First-principles data

Formula; Symmetry; Case; Method; Remark; Result; expt.
Sr4Sn3O10; I4/mmm; +0.8% biaxial strain in the (100) plane; r2SCAN50; -; calculated minimum vertical band gap 7.360 eV; -
Sr2ZnBiP; P21/m; electrons; r2SCAN with spin–orbit coupling; The undoped crystal's own electrons and holes change the coefficient by 10 μV/K or more up to 10¹⁹ per cm³ at 600 K and up to 10¹⁹ at 900 K, and the second set's often at heavier doping and lower temperature too. Those values, of which some even have their sign reversed, hang on the gap, and on giving electrons and holes the same relaxation time. r2SCAN usually makes a gap too narrow; "thermoelectric power at 600 K and a carrier density of 1e+18 cm⁻³ -119 μV K⁻¹; thermoelectric power at 600 K and a carrier density of 1e+19 cm⁻³ -446 μV K⁻¹; thermoelectric power at 600 K and a carrier density of 1e+20 cm⁻³ -266 μV K⁻¹; thermoelectric power at 600 K and a carrier density of 1e+21 cm⁻³ -101 μV K⁻¹"; -
Li2ReO3; R-3c; -; r2SCAN meta-GGA; -; "elastic shear modulus 111 GPa; elastic modulus 275 GPa; ν 0.23; theoretical density 7.83 g/cm3; K 172 GPa; universal anisotropy index (5G_V/GR + KV/KR − 6) 0.39"; -
TaNb4; I4/m; (110) facet, terminated by Nb over Nb and Ta; r2SCAN meta-GGA; -; E_vac − EF 3.7 eV; -
IrPt2Cu; Cmmm; -; r2SCAN meta-GGA; -; "density of states at the Fermi level with spin-orbit coupling 0.69 per eV per atom; E_coh (SOC) 5.22 eV atom⁻¹"; -
K2Pb(SeO4)2; R-3m; -; r2SCAN meta-GGA; -; effective mass of electrons 0.61 m_e; -
Bi2MoO6; Pca21; holes; HSE06 with spin–orbit coupling; -; "maximum S²σ/τ at 300 K 6.7 ×10¹⁰ W/(m K² s); maximum S²σ/τ at 600 K 12 ×10¹⁰ W/(m K² s)"; -
orthorhombic erbium cobaltite; -; -; r2SCAN+U; -; "average on-site IFC (Er) 254 N/m; average on-site IFC (Co) 439 N/m; average on-site IFC (O) 235 N/m"; -
barium orthogermanate; Pnma; -; r2SCAN meta-GGA; -; "bulk modulus divided by modulus of rigidity 2.60; vl 4.40 km s⁻¹; speed of sound (transverse waves) 2.22 km s⁻¹; Debye-averaged speed of sound 2.49 km s⁻¹; Debye temperature TD 274 K; theoretical minimum κL 0.67 W/(m·K)"; -
La5GaSe8; I-4; -; r2SCAN+rVV10 shifted to the HSE06 gap; -; "calculated onset–gap separation (E_onset − E_gap) 0.67 eV; photon energy hν at the 10 per micron onset of direct absorption 2.84 eV; linear absorption coefficient (direct transitions, 589 nm) 0.00 per μm; ideal solar cell efficiency for a 0.5 μm thick absorber with direct absorption only 11.4 %"; -
SnB4S7; Pmn21; -; r2SCAN meta-GGA; -; "electron Fröhlich coupling constant 1.26; electron polaron binding energy 30 meV; effective mass of the electron polaron 0.69 m_e; Frohlich coupling strength for holes 1.39; hole polaron stabilization energy 34 meV; polaron-renormalised hole mass 0.90 m_e"; -
LaIrSn2; Cmcm; -; r2SCAN meta-GGA; -; bulk modulus B0 94 GPa; -
FeCo2NiN; P4/mmm; -; r2SCAN meta-GGA; -; "absolute value of eQV_zz/h at the nitrogen nucleus 0.226 MHz; N NQR frequency ν_NQR (highest line) 0.169 MHz"; -
RbLaO2; R3m; -; r2SCAN meta-GGA; -; E_form -2.9 eV atom⁻¹; -
GeNb2O6; Cc; -; r2SCAN+rVV10; -; "maximum M2 (longitudinal acoustic mode) 4.95 10⁻¹⁵ s³/kg; maximum n⁷p²/(ρv) for Brillouin scattering 402.6 10⁻⁹ m² s/kg; dn_avg/dP 6.80 10⁻³ per GPa; max. stress optical coefficient (SOC) 9.30 per TPa"; -
1L-antimonene on an iridium (100) electrode; -; -; r2SCAN+rVV10 with HSE06 band edges; "the sheet didn't stay whole; this method failed a lab check: a barrier's change between two contacts, against spectra"; "n-type Schottky barrier 0.969 eV; p-type Schottky barrier 0.501 eV"; -
Ca3InP3; Pnma; V_P, on the 4c site with fractional coordinates (0.25, 0.25, 0.63); r2SCAN with HSE06 band edges; further charges may be stable; "transition level ε(+/3+) measured from the VBM 0.15 eV; transition level ε(+/3+) measured down from the CBM 1.52 eV; transition level ε(0/+) measured from the VBM 1.63 eV; transition level ε(0/+) measured down from the CBM 0.05 eV"; -
Y3GaC; Pm-3m; (210) facet, terminated by a half-occupied layer of YGa over Y2C; r2SCAN meta-GGA; -; E_vac − EF 3.0 eV; -
MoPt2; I4/mmm; -; r2SCAN meta-GGA; -; (ρλ)_max (worst transport axis) 14.2 ×10⁻¹⁶ Ω m²; -
Ba2EuPuO6; P21/c; -; r2SCAN+U; -; "mean Bader basin volume V_Bader of Ba 24.0 Å³; mean Bader basin volume V_Bader of Eu 14.8 Å³; mean Bader basin volume V_Bader of Pu 14.4 Å³; mean Bader basin volume V_Bader of O 14.9 Å³"; -
HfVAl6; P4/mmm; -; r2SCAN meta-GGA; -; "spectral reflectance R(λ) at 450 nm 55 %; spectral reflectance R(λ) at 550 nm 57 %; spectral reflectance R(λ) at 633 nm 50 %; spectral reflectance R(λ) at 650 nm 50 %"; -
Sr2UO2N2; I4/mmm; -; r2SCAN shifted to the HSE06 gap; -; "n⊥c (λ = 589 nm) 2.74; nc(589 nm) 2.21"; -
K3TlMn2Br9; P-3m1; -; r2SCAN+U+rVV10; -; "distance between the nearest manganese and bromine atoms 2.60 Å; distance between the nearest thallium and bromine atoms 2.90 Å; distance between the nearest potassium and bromine atoms 3.57 Å"; -
Heusler Co2MnGa; Fm-3m; -; r2SCAN+DMFT at 600 K with a fixed double counting, paramagnetic; -; charge gap of the paramagnetic DMFT solution 0.0 eV; band gap 0 eV (L2_1 full Heusler, metallic, no gap)